Calculated properties

BaO₅Si₂ (Pnma) by LDA (remark: of the electrons alone, at long wavelengths) -> index of refraction (n) 1.69, birefringence δ 0.0340; vs measured: refractive index 1.617 (sanbornite (β, orthorhombic), at 589 nm, single value for biaxial crystal)
BiTeI (P3m1) by revPBE+D3 (remark: of the electrons alone, at long wavelengths) -> index of refraction (n) 3.67, birefringence δ 0.577
Ca₂MgO₇Si₂ (P4̄2₁m) by r2SCAN+D3 (remark: of the electrons alone, at long wavelengths) -> index of refraction (n) 1.66, birefringence δ 0.00825; vs measured: refractive index 1.63 (akermanite, at 589 nm, single value for birefringent crystal), size of the birefringence 0.006 (åkermanite)
triclinic MoO₄Zn by revPBE+D3 (remark: D3 may have made this false; of the electrons alone, at long wavelengths) -> index of refraction (n) 1.93, birefringence δ 0.0661
GdO₃Sc (Pnma) by HSEsol (remark: of the electrons alone, at long wavelengths) -> index of refraction (n) 2.06, birefringence δ 0.0507; vs measured: GdO3Sc (Pnma): refractive index 2.17 (film, ellipsometry at 400 nm)
cubic Na₂O₄W by PBE+D3 (remark: of the electrons alone, at long wavelengths) -> index of refraction (n) 1.68, birefringence δ 0.000; vs measured: refractive index 1.679 (powder, at 589 nm, grain immersion)
DyFeO3 (Pnma) by HSE06+D3 (remark: of the electrons alone, at long wavelengths) -> index of refraction (n) 2.23, birefringence δ 0.0506; vs measured: size of the birefringence 0.034 (orthorhombic perovskite, at 633 nm)